When MnBe2CsCl8 (space group P-1, No. 2) is calculated with HSE06 hybrid DFT, the calculated direct band gap is 1.33 eV.
When Ag3In2As3O12 (space group C2/c, No. 15) is calculated with HSE06 hybrid DFT, the calculated direct band gap is 1.93 eV and the calculated fundamental gap including spin–orbit effects is 1.85 eV.
We ran HSE06 hybrid DFT on CsSb2 (space group C2/m, No. 12) and found that its calculated direct band gap is 1.26 eV, its calculated fundamental gap including spin–orbit effects is 1.07 eV and its calculated SOC-corrected minimum direct gap is 1.21 eV.
When Pt2ZnO5 (space group Pmn2_1, No. 31) is calculated with DFT (PBEsol), the calculated direct band gap is 0.87 eV.
When MoW4O12 (space group P1, No. 1) is calculated with r2SCAN+U, the calculated direct band gap is 0.56 eV.
We ran r2SCAN+U+rVV10 on TiCdCsCl6 (space group C2, No. 5) and found that its calculated direct band gap is 1.87 eV.
When Al2AgSi2As5 (space group P2_1, No. 4) is calculated with r2SCAN meta-GGA, the calculated direct band gap is 1.68 eV.
When BaCs4F6 (space group R-3c, No. 167) is calculated with HSE06 hybrid DFT, the calculated direct band gap is 7.48 eV and the calculated fundamental gap including spin–orbit effects is 7.44 eV.
We ran r2SCAN meta-GGA on Be2B2O5 (space group Cmc2_1, No. 36) and found that its calculated direct band gap is 7.48 eV.
When PmNdBr3 (space group C2/m, No. 12) is calculated with r2SCAN+rVV10 (remark: 4f levels left out), the calculated direct band gap is 0.72 eV.
We ran r2SCAN+rVV10 on ordered BeGe0.5Si0.5As2 (space group Cc, No. 9) and found that its calculated direct band gap is 1.24 eV.
When ordered Cs0.5Rb1.5InBr3 (space group C2/m, No. 12) is calculated with HSE06 hybrid DFT, the calculated direct band gap is 3.87 eV and the calculated fundamental gap including spin–orbit effects is 3.79 eV.
We ran GW (G0W0@r2SCAN) on ZnCa2As2 (space group Cmc2_1, No. 36) and found that its calculated direct band gap is 1.87 eV, its Z factor at the valence band edge is 0.77, its Z(CBM) is 0.79, its calculated fundamental gap including spin–orbit effects is 1.81 eV and its calculated SOC-corrected minimum direct gap is 1.81 eV.
We ran HSE06 hybrid DFT on Cr2Ac3LiO9 (space group C2, No. 5) and found that its calculated direct band gap is 2.62 eV and its calculated fundamental gap including spin–orbit effects is 2.57 eV.
When γ-sodium ferrite is calculated with HSE06 hybrid DFT, the calculated direct band gap is 4.64 eV.
When Tb2Se3 (space group Pnma) is calculated with HSE06 hybrid DFT (remark: 4f levels left out), the calculated direct band gap is 0.96 eV.
We ran HSE06 hybrid DFT on Ba2As2S5 (space group Pca21) and found that its calculated direct band gap is 2.01 eV and its calculated fundamental gap including spin–orbit effects is 2.01 eV. When Ba2As2S5 (Pca21) is measured, the band gap is 2.02 eV (powder, diffuse reflectance).
We ran r2SCAN meta-GGA on NbTlO4 (space group P2/c, No. 13) and found that its calculated direct band gap is 2.75 eV and its calculated fundamental gap including spin–orbit effects is 2.62 eV.
When CdBi2S4 (space group R-3m, No. 166) is calculated with r2SCAN+D4, the calculated direct band gap is 1.30 eV.
We ran HSE06 hybrid DFT on TiAs2O5 (space group P21) and found that its calculated direct band gap is 4.88 eV, its calculated fundamental gap including spin–orbit effects is 4.76 eV, its density is 2.94 g/cm³ and its energy relative to competing phases is 35 meV per atom.
We ran r2SCAN+U on ScFeZn7O10 (space group R3m, No. 160) and found that its calculated direct band gap is 1.54 eV.
We ran HSE06 hybrid DFT on GdTeAt (space group Pmmn, No. 59) and found that its calculated direct band gap is 2.09 eV and its calculated fundamental gap including spin–orbit effects is 1.54 eV.
When PaI2Br (space group Imm2, No. 44) is calculated with r2SCAN+rVV10, the calculated direct band gap is 0.69 eV and the calculated fundamental gap including spin–orbit effects is 0.31 eV.
We ran HSE06 hybrid DFT on Al2SrGe2O8 (space group P-3, No. 147) and found that its calculated direct band gap is 5.86 eV, its calculated fundamental gap including spin–orbit effects is 5.73 eV, its density is 3.61 g/cm³ and its energy relative to competing phases is -14 meV per atom.
When Sn2InBr5 (space group I4/mcm, No. 140) is calculated with HSE06 hybrid DFT, the calculated direct band gap is 3.09 eV.
We ran r2SCANh on Be12Zn4PoSe15 (space group Cm, No. 8) and found that its calculated direct band gap is 2.75 eV and its calculated fundamental gap including spin–orbit effects is 2.42 eV.
We ran HSE06 hybrid DFT on Gd2W3O12 (space group C2/c) and found that its calculated direct band gap is 5.29 eV and its calculated fundamental gap including spin–orbit effects is 5.21 eV.
We ran HSE06 hybrid DFT on PaNd2Rb2Se6 (space group C2/m, No. 12) (remark: 4f levels left out) and found that its calculated direct band gap is 2.04 eV.
We ran r2SCAN+U+rVV10 on K2FeSnCl6 (space group P-1) and found that its calculated direct band gap is 2.83 eV and its calculated fundamental gap including spin–orbit effects is 2.73 eV.
We ran HSE06 hybrid DFT on Li3CrO4Cl (space group P4/nmm) and found that its calculated direct band gap is 3.98 eV and its calculated fundamental gap including spin–orbit effects is 3.98 eV.
We ran HSE06 hybrid DFT on maxwellite (NaFeAsO4F) and found that its calculated direct band gap is 3.84 eV.
We ran HSE06 hybrid DFT on AlSiO3(OH) (space group P21/c) and found that its calculated direct band gap is 8.02 eV and its calculated fundamental gap including spin–orbit effects is 8.02 eV.